Simulation summary

Within HSE06, cubic TlAg₃HfS₄ in #215 is found to have a computed band gap of 2.96 eV. In the lab, unstrained ZnS0.5Te0.5 (alloy) shows a band gap of 2.36 eV. Within PBE0-1/3, Zn2STe in P3m1 (+3% uniaxial strain along [11-20]) is found to have a computed band gap of 2.41 eV. Within DD-r2SCANH with spin-orbit coupling, Tl3VO4 in I-43m is found to have a computed band gap of 3.27 eV. tetragonal K₂CrI₄ in #139 was studied in r2SCAN+U+rVV10, where its computed band gap equals 0.00 eV. Within r2SCAN, cubic Ru₂BeSi in #225 is found to have a computed band gap of 0.00 eV. orthorhombic BaZnOSe in #63 was studied in DD-RSH-CAM with spin-orbit coupling, where its computed band gap equals 3.60 eV. tetragonal Ga₄P₂BiSb in #115 was studied in HISS, where its computed band gap equals 0.73 eV. As measured, BeGeN2 (Pmc21) has a band gap of 4.9 eV (powder, diffuse reflectance). orthorhombic BeGeN₂ in #33 was studied in HSE06, where its computed band gap equals 5.03 eV. Within LDA, orthorhombic GdScO₃ is found to have a computed band gap of 3.43 eV. orthorhombic Ru₂Co₃PtAl₂ in #47 was studied in HSE06 (remark: doubtful: it relaxed to a cell whose proportions differ from the given one's by over 8%), where its computed band gap equals 0.00 eV. Within HSE06, cubic LiNbIrAl in #216 is found to have a computed band gap of 0.67 eV. trigonal Sc₃B₅Bi in #164 was studied in r2SCAN, where its computed band gap equals 0.00 eV. Experimentally, CuAl0.5Ga0.5O2 (alloy, R-3m) has a band gap of 2.84 eV (optical absorption). Within PBE0, orthorhombic Cu₂GaAlO₄ in #58 is found to have a computed band gap of 3.78 eV. Within rSCAN, tetragonal Li₂ZnGeTe₄ in #121 is found to have a computed band gap of 0.72 eV. As measured, CdSnAs2 (I-42d) has a band gap of 0.26 eV (chalcopyrite, 0 K). Within HISS, chalcopyrite CdSnAs₂ in #122 (r2SCAN+rVV10 optimized structure) is found to have a computed band gap of 0.57 eV. In the lab, bulk Mg2Si (antifluorite, Fm-3m) shows a band gap of 0.78 eV. Within HSE06, the (100) facet of tetragonal Mg₂Si in #129 (d_slab = 10.3 Å) is found to have a computed band gap of 0.00 eV. Within LDA, Hf3Co3GeSi2 in P-6 is found to have a computed band gap of 0.00 eV. Within LDA, monoclinic ZnHg₂S₃ in #9 is found to have a computed band gap of 0.16 eV. Within r2SCAN, orthorhombic Eu₂BiInO₇ in #74 is found to have a computed band gap of 0.27 eV. Within r2SCAN, Fe6Co in R-3 is found to have a computed band gap of 0.00 eV. orthorhombic La₁₂Ag₅In in #71 was studied in r2SCAN, where its computed band gap equals 0.00 eV. rhombohedral La₂V₅Sb₃ in #166 was studied in r2SCAN+rVV10, where its computed band gap equals 0.00 eV. tetragonal CsRb₂ReO₄ in #112 was studied in HSE06, where its computed band gap equals 3.34 eV. Within HSEsol, Sc2GaN3 in Immm is found to have a computed band gap of 1.89 eV. Within r2SCAN+U, trigonal CaZnVF₆ in #163 is found to have a computed band gap of 2.03 eV. monoclinic Li₂PmErSe₄ in #10 was studied in r2SCAN (remark: 4f levels left out), where its computed band gap equals 1.86 eV. Within HSE06, rhombohedral Cs₂Mg(SeO₃)₂ in #166 is found to have a computed band gap of 6.00 eV. tetragonal LiClO₂ in #138 was studied in HSE06, where its computed band gap equals 4.39 eV. Within HSE06, FeC6H2O4N2·2H2O in P-1 is found to have a computed band gap of 1.21 eV. Within PBEsol, orthorhombic ZnHg₂SSe₂ in #36 is found to have a computed band gap of 0.00 eV. Within HSEsol, orthorhombic Ag₃Sb₂ in #72 is found to have a computed band gap of 0.00 eV. Within HSEsol, HgHfPd in P4/nmm (on the lattice of MgHfPd) is found to have a computed band gap of 0.00 eV.